Simulation summary

r²SCAN+rVV10 predicts that chalcopyrite ZnSnAs2 [I-42d] has a S_vib(50 K) of 19.6 J/(mol K), a S_vib(100 K) of 52.8 J/(mol K), a S_vib(200 K) of 106.8 J/(mol K), a S_vib(298 K) of 143.2 J/(mol K), a S_vib(600 K) of 210.8 J/(mol K) and a S_vib(1000 K) of 261.6 J/(mol K). When it is measured, the standard entropy is 163.7 J/(mol K). r²SCAN+rVV10 predicts that MgGeF4 [C2] has a S_vib(50 K) of 15.6 J/(mol K), a S_vib(100 K) of 45.6 J/(mol K), a S_vib(200 K) of 103.8 J/(mol K), a S_vib(298 K) of 150.0 J/(mol K), a S_vib(600 K) of 244.8 J/(mol K) and a S_vib(1000 K) of 318.6 J/(mol K). r²SCAN+U predicts that PtCrSbO6 [P42nm] has a S_vib(50 K) of 5.4 J/(mol K), a S_vib(100 K) of 27.9 J/(mol K), a S_vib(200 K) of 87.3 J/(mol K), a S_vib(298 K) of 142.2 J/(mol K), a S_vib(600 K) of 270.9 J/(mol K) and a S_vib(1000 K) of 378.0 J/(mol K). DFT (r2SCAN) predicts that Au3O4 [P2_1/c] has a S_vib(50 K) of 22.4 J/(mol K), a S_vib(100 K) of 59.5 J/(mol K), a S_vib(200 K) of 123.9 J/(mol K), a S_vib(298 K) of 175.0 J/(mol K), a S_vib(600 K) of 283.5 J/(mol K) and a S_vib(1000 K) of 369.6 J/(mol K). DFT (r2SCAN) predicts that ordered Sr0.5Ca0.5O2 [C2] has a S_vib(50 K) of 3.3 J/(mol K), a S_vib(100 K) of 15.6 J/(mol K), a S_vib(200 K) of 44.1 J/(mol K), a S_vib(298 K) of 66.9 J/(mol K), a S_vib(600 K) of 113.4 J/(mol K) and a S_vib(1000 K) of 150.0 J/(mol K). DFT (r2SCAN) predicts that Nb3B4 [Immm] has a S_vib(50 K) of 2.1 J/(mol K), a S_vib(100 K) of 15.4 J/(mol K), a S_vib(200 K) of 57.4 J/(mol K), a S_vib(298 K) of 99.4 J/(mol K), a S_vib(600 K) of 198.8 J/(mol K) and a S_vib(1000 K) of 282.1 J/(mol K). DFT (r2SCAN) predicts that CuSb3(PO4)6 [R3] has a S_vib(50 K) of 31 J/(mol K), a S_vib(100 K) of 122 J/(mol K), a S_vib(200 K) of 333 J/(mol K), a S_vib(298 K) of 524 J/(mol K), a S_vib(600 K) of 969 J/(mol K) and a S_vib(1000 K) of 1360 J/(mol K). r²SCAN+rVV10 predicts that SrGaAs [Pnma] has a S_vib(50 K) of 14.4 J/(mol K), a S_vib(100 K) of 44.4 J/(mol K), a S_vib(200 K) of 88.2 J/(mol K), a S_vib(298 K) of 116.4 J/(mol K), a S_vib(600 K) of 167.7 J/(mol K) and a S_vib(1000 K) of 205.8 J/(mol K). DFT (r2SCAN) gives MgZnZrO4 [Imma] a S_vib(50 K) of 6.3 J/(mol K), a S_vib(100 K) of 27.3 J/(mol K), a S_vib(200 K) of 79.8 J/(mol K), a S_vib(298 K) of 128.1 J/(mol K), a S_vib(600 K) of 233.8 J/(mol K) and a S_vib(1000 K) of 319.2 J/(mol K). DFT (r2SCAN) gives LaCrOS2 [Pnma] a S_vib(50 K) of 8.0 J/(mol K), a S_vib(100 K) of 32.0 J/(mol K), a S_vib(200 K) of 84.0 J/(mol K), a S_vib(298 K) of 124.5 J/(mol K), a S_vib(600 K) of 205.5 J/(mol K) and a S_vib(1000 K) of 267.5 J/(mol K). DFT (r2SCAN) gives Sr2Ga2S5 [Pbca] a S_vib(50 K) of 30.6 J/(mol K), a S_vib(100 K) of 94.5 J/(mol K), a S_vib(200 K) of 205.2 J/(mol K), a S_vib(298 K) of 283.5 J/(mol K), a S_vib(600 K) of 432.9 J/(mol K) and a S_vib(1000 K) of 545.4 J/(mol K). DFT (r2SCAN) gives BaCu2Se2 [I4/mmm] a S_vib(50 K) of 43.0 J/(mol K), a S_vib(100 K) of 102.0 J/(mol K), a S_vib(200 K) of 179.5 J/(mol K), a S_vib(298 K) of 227.5 J/(mol K), a S_vib(600 K) of 313.5 J/(mol K) and a S_vib(1000 K) of 377.0 J/(mol K). DFT (r2SCAN) predicts that LiNbO2 (lithium niobite) [P6_3/mmc] has a S_vib(50 K) of 1.2 J/(mol K), a S_vib(100 K) of 7.2 J/(mol K), a S_vib(200 K) of 32.0 J/(mol K), a S_vib(298 K) of 58.0 J/(mol K), a S_vib(600 K) of 117.2 J/(mol K) and a S_vib(1000 K) of 165.6 J/(mol K). DFT (r2SCAN) predicts that half-Heusler ErAuSn [F-43m] has a S_vib(50 K) of 18.9 J/(mol K), a S_vib(100 K) of 52.8 J/(mol K), a S_vib(200 K) of 98.7 J/(mol K), a S_vib(298 K) of 127.5 J/(mol K), a S_vib(600 K) of 179.1 J/(mol K) and a S_vib(1000 K) of 217.2 J/(mol K). r²SCAN+rVV10 predicts that Sr2GaSbSe5 [Cmc2_1] has a S_vib(50 K) of 55.8 J/(mol K), a S_vib(100 K) of 149.4 J/(mol K), a S_vib(200 K) of 282.6 J/(mol K), a S_vib(298 K) of 367.2 J/(mol K), a S_vib(600 K) of 521.1 J/(mol K) and a S_vib(1000 K) of 635.4 J/(mol K). r²SCAN+rVV10 gives β-indium monoselenide (InSe) [P6_3/mmc] a S_vib(50 K) of 14.4 J/(mol K), a S_vib(100 K) of 34.4 J/(mol K), a S_vib(200 K) of 63.2 J/(mol K), a S_vib(298 K) of 82.0 J/(mol K), a S_vib(600 K) of 116.0 J/(mol K) and a S_vib(1000 K) of 141.4 J/(mol K). Experimentally, it has a standard entropy of 82.2 J/(mol K) (298.15 K, adiabatic calorimetry).